| Crystal | Symmetry | observed | Theory | Result |
|---|---|---|---|---|
| AlF6Rh | R-3, No. 148 | - | DFT-PBEsol | entropy at 298.15 K 148.48 J/(mol K); orientationally averaged refractive index in the long-wavelength limit 1.719 |
| Ba2SSe | R-3m, No. 166 | - | PET-OMAD-S (machine-learned potential) | entropy at 298.15 K 173.80 J/(mol K) |
| rubidium iodide (RbI) | P6_3/mmc, No. 194 | RbI (cubic, Fm-3m): standard entropy 118 J/(mol K) (298 K) | DFT (r2SCAN) | entropy at 298.15 K 117.84 J/(mol K) |
| O3-NaO2Sc | - | - | PET-OMAD-S (machine-learned potential) | entropy at 298.15 K 74.00 J/(mol K) |
| BaAl2Te4 | I422 | - | DFT-PBEsol | entropy at 298.15 K 294.77 J/(mol K) |
| CdGaAsS | R3m | - | DFT (r2SCAN) | entropy at 298.15 K 135.08 J/(mol K) |
| WC-type ruthenium monoboride (RuB) | - | - | PET-OMAD-S (machine-learned potential) | entropy at 298.15 K 32.34 J/(mol K) |
| wurtzite indium phosphide (InP) | - | InP (F-43m): standard entropy 14.28 cal/(mol K) (298 K) | DFT-PBEsol | entropy at 298.15 K 64.96 J/(mol K) |
| wurtzite gallium arsenide (GaAs) | - | Ga0.5As0.5 (alloy, F-43m): standard entropy 32.09 J/(mol K) (298 K, handbook value) | DFT-PBEsol | entropy at 298.15 K 66.52 J/(mol K) |
| C2GeSi | R3m, No. 160 | - | PET-OMAD-S (machine-learned potential) | entropy at 298.15 K 45.56 J/(mol K) |
| RuTi2 | I4/mmm, No. 139 | - | DFT (r2SCAN) | entropy at 298.15 K 82.53 J/(mol K) |
| CaCdO2 | R-3m | - | DFT (r2SCAN) | entropy at 298.15 K 93.24 J/(mol K) |